First-principles data

alpha-cristobalite SiO2 (P43212) by DFT-HSE06 -> calculated VBM–CBM gap 7.36 eV [observed: SiO2 (amorphous, fused silica): band gap 9.0 eV (298 K)]
LiCaSb (Pnma, #62) by r²SCAN+rVV10 -> ρ_calc 3.85 g/cc, formation energy ΔEcp relative to the most competing phases -99 meV per atom, cohesive energy per atom 3.32 eV/atom
TmNiBe2 (R-3m) by DFT-PBE -> ρ_calc 7.69 g/cc, electronic density of states at the Fermi level N(EF) 0.52 per eV per atom
SnPtS₂Se₂ (C2/m, #12), free-standing 2D crystal, 2L by PET-OMat-S+D3(BJ) (machine-learned potential) -> cleaving energy 0.40 J/m²
GeHfO₄ (P6₃mc, #186), ordered, space group P3m1, 100% unlike pairs by DFT-PBEsol -> ΔE relative to the P6̄m2 configuration -18.67 meV per atom
CoPtCu2Au7O2 (P3m1) by r²SCAN+rVV10 -> current spin polarization P (majority minus minority) 0.0 %, root-mean-square band velocity at EF 8.68 10⁵ m/s, minimum plasma frequency over all directions 1.22 eV, ρ0λ 13.3 10⁻¹⁶ Ω m², ρλ figure of merit along the optimum axis 9.1 10⁻¹⁶ Ω m², ρλ along the worst axis 175.0 10⁻¹⁶ Ω m²
AuIn₂ (Fm3̄m, #225) by DFT-r2SCAN -> electron-phonon coupling strength λ 0.406, electron mean free path at 300 K 15.29 nm
chalcopyrite magnesium silicon arsenide, S substituting for As (S_As), 1/16 substitution by rSCAN (remark: doubtful: it includes the strain energy of another functional's geometry) -> substitution energy E_sub 0.28 eV
SmSI (R3̄m, #166) by rev-vdW-DF2 -> V/N 32.5 Å³ per atom [observed: volume 32.42 Å³/atom (diffraction)]
Tl₂FeIF₄ (Amm2, #38) by r²SCAN, averaged at 300 K -> average effective mass of holes 0.73 m₀
NaBeAs (P6̄m2, #187) by DFT-HSE06 -> calculated VBM–CBM gap 1.01 eV
YRhBi (F4̄3m, #216) by PBEsol with the coupling to phonons -> Sommerfeld constant γ 10.66 mJ/(mol K²)
Na₂IrF₆ (sodium hexafluoroiridate(IV)) (P3̄1m, #162) by DFT-r2SCAN -> max. atomic moment 0.52 Bohr magnetons, Js 0.00 T, energetic preference for ferromagnetism over the lowest-lying alternative ordering -2 meV per magnetic atom
Rb2ICl (P4/mmm) by DFT-PBEsol -> calculated VBM–CBM gap 4.08 eV
ReO3-type tungsten trioxide, under uniaxial strain of -1% in the [110] direction by DFT-r2SCAN -> strain-induced change in total energy 1.146 meV per atom, applied uniaxial stress (σ > 0 for tension) -2.449 GPa
anatase titanium dioxide, under biaxial strain of +1% in the (001) plane by GFN1-xTB (tight binding) (remark: doubtful) -> CBM effective mass 1.08 m₀ [observed: unstrained TiO2 (anatase, I41/amd): electron mass 1 m_e (single crystal)]
Li2UO4 (C2/m) by r²SCAN, from the elastic constants -> compressional wave speed in the polycrystal 4.42 km s⁻¹, polycrystalline transverse sound velocity 2.53 km s⁻¹, elastic Debye temperature 337 K
Y₄NiCu₃Si₄ (P6̄m2, #187) by DFT-PBEsol -> formation energy -0.75 eV/atom
NaBaPO₄ (P3m1, #156) by DFT-HSE06 -> calculated min. direct gap 6.47 eV, ρ_calc 4.26 g/cc [observed: NaBaPO4 (phase not stated): density 4.27 g/cm³ (Eu-doped)]
SnSiO₄ (I4̄, #82), under uniaxial strain of -3.6% in the [001] direction by DFT-PBEsol -> calculated minimum vertical band gap 3.539 eV
K₂CaY₂Se₅ (R3m, #160) by DFT-HSE06 -> calculated VBM–CBM gap 1.97 eV
AgPO₃ (silver metaphosphate) (P2₁2₁2₁, #19) by DFT-r2SCAN -> V/N 13.9 Å³ per atom [observed: AgPO3 (P21/c): volume 13.24 Å³/atom (293 K, diffraction)]
LiRuO₃ (R3̄, #148) by r²SCAN with spin-orbit coupling in second variation -> μ_orb of the most magnetic atom (r2SCAN) -0.014 Bohr magnetons
Bi₂O₃ (bismuth oxide) (P3̄m1, #164) by DFT-HSE06 -> calculated min. direct gap 2.43 eV [observed: Bi2O3 (β, tetragonal, P-421c): band gap 2.58 eV]
Hf₂GeH₄ (I4/mcm, #140) by DFT-PBE -> magnetic moment 0.00 Bohr magnetons per atom
CsBiCl₆ (Fm3̄m, #225) by DFT-HSE06 -> calculated min. direct gap 2.09 eV
CuCl₃ (R3̄, #148) by r²SCAN+rVV10 -> ρ_calc 3.27 g/cc, formation energy ΔEcp relative to the most competing phases 56 meV per atom, cohesive energy per atom 2.61 eV/atom
CuI, doped with 10^18 cm⁻³ Li, grown at 350 °C with anion share 1 by VASP (PBEsol with hybrid band edges) -> decimal logarithm of the hole number density per cubic centimetre 19.48, acceptor ionization energy 0.150 eV
LiGa₂ (Fm3̄m, #225) by DFT-PBE -> formation energy -0.03 eV/atom
B2 nickel monoaluminide (Pm3̄m, #221), under 7.5 GPa by PET-OMAD-S (machine-learned potential) -> modulus of rigidity (Hill average) 72.75 GPa, Hill-averaged Young's modulus 193.6 GPa, C11 228.7 GPa, C12 170.9 GPa, C44 132.5 GPa, Poisson's ratio from the Hill-averaged bulk and shear moduli 0.330 [observed: NiAl (Pm-3m): Poisson's ratio 0.31 (single crystal, aggregate average of measured single-crystal constants); NiAl (Pm-3m) at ambient pressure: shear modulus 71.5 GPa (polycrystal, 295 K), C12 143.2 GPa (single crystal); NiAl (B2, Pm-3m) at ambient pressure: Young's modulus 206 GPa, C44 112 GPa (single crystal, 298 K); NiAl (Pm-3m) at ambient pressure: C11 204.6 GPa (single crystal)]
TaGeSi (P3212), (0001) surface, 8.9 Å film by DFT-PBE -> density of electronic states g(E) within roughly 0.2 eV on either side of the Fermi level 0.693 states/eV per atom
NiCu₃ (P6̄m2, #187) by EAM (force field) -> V/N 11.8 Å³ per atom